First-principles data

CdI2-type palladium ditelluride; GGA-PBEsol; V/N: 24 A^3/atom; vs measured: volume = 23.90 Å³/atom (113 K, diffraction)
Sc4MgIr2Cu (space group R-3m); r²SCAN; bulk modulus B: 120 GPa